* Zn2AsAt in I-42d: r2SCAN+rVV10 volume 27.9 Å³/atom
* Gd2Ag in I4/mmm: DFT (r2SCAN) volume 27.3 Å³/atom
* InLa4Te3 in I4/mmm: r2SCAN+rVV10 volume 34.2 Å³/atom
* AgSrSCl in P4/nmm, ε_[001] = +2.4%, uniaxial: DFT (r2SCAN) volume 23.3 Å³/atom
* Mg4ZnO5 in Immm, -2% biaxial strain in the (010) plane: DFT (LDA) volume 8.9 Å³/atom
* Na6Fe2(CO3)4(SO4) in Fddd: r2SCAN+U volume 11.6 Å³/atom; vs measured: Na6Fe2(CO3)4(SO4) (Fd-3): volume = 11.73 Å³/atom (diffraction)
* CuAgS6 in C2/m: rVV10 volume 21.7 Å³/atom
* Sr4SbPO in I4mm: r2SCAN+rVV10 volume 28.4 Å³/atom
* SnZrBa2O6 in Fm-3m, under 3 GPa pressure: PET-MAD-S 1.6 (machine-learned potential) volume 14.2 Å³/atom
* usovite-type V2MnCaBa2F14: r2SCAN+U volume 13.9 Å³/atom
* CdMg3SSeTe2 in Cm: PET-MAD-S 1.6 (machine-learned potential) volume 29.3 Å³/atom
* HfSrO3 in C2/m: r2SCAN+D3(BJ) volume 15.0 Å³/atom
* ScBi2O4F in C2/m: SevenNet-l3i5 (machine-learned potential) volume 14.0 Å³/atom
* PtCs2H2 in I4/mmm: PET-MAD-S 1.6+D3(BJ) (machine-learned potential) volume 25.0 Å³/atom
* HfZrN (Hf content 73.3%) in Fm-3m, statistically disordered mixed crystal: DFT (r2SCAN) volume 11.7 Å³/atom
* Bi4Mg5Ba in P-3m1: r2SCAN+rVV10 volume 30.6 Å³/atom
* ScCu4Ga in F-43m: DFT (r2SCAN) volume 13.6 Å³/atom
* ZnIrY2 in Amm2: DFT (r2SCAN) volume 22.3 Å³/atom
* ZnIrF6 in P-31c: DFT (r2SCAN) volume 12.3 Å³/atom
* MgAs2O6 in P-31m: r2SCAN+D3(BJ)-ATM volume 9.9 Å³/atom
* AlAu6Ti in C2/m: DFT (r2SCAN) volume 16.8 Å³/atom
* AgO2F6 in P-1, under 1 GPa pressure: vdW-DF-C09 volume 11.3 Å³/atom
* D03 Fe3Ga in Fm-3m: WC volume 11.6 Å³/atom; vs measured: Fe3Ga (Pm-3m): volume = 12.67 Å³/atom (diffraction)
* Pb2SICl in P3m1: r2SCAN+rVV10 volume 32.2 Å³/atom
* Hg3Be3SeTe5 in P3m1: DFT (PBEsol) volume 27.1 Å³/atom
* Ag2Zn2SiO5 in P-1: DFT (r2SCAN) volume 14.0 Å³/atom
* Zn3Ca2SSe4 in R3m: SevenNet-0 (machine-learned potential) volume 27.3 Å³/atom
* Co3Fe in P-6m2: PET-OMat-S (machine-learned potential) volume 10.8 Å³/atom
* AgNiIr2Co2 in Amm2, magnetic configuration: parallel: DFT (LDA) (remark: doubtful) volume 12.3 Å³/atom
* PdCuRbF5 in Pnma: r2SCAN+U volume 15.1 Å³/atom; vs measured: volume = 16.70 Å³/atom (diffraction)
* ReLu2B6 in Pbam: DFT (r2SCAN) volume 10.3 Å³/atom
* MgCaSrH6 in P3m1: LAK volume 11.4 Å³/atom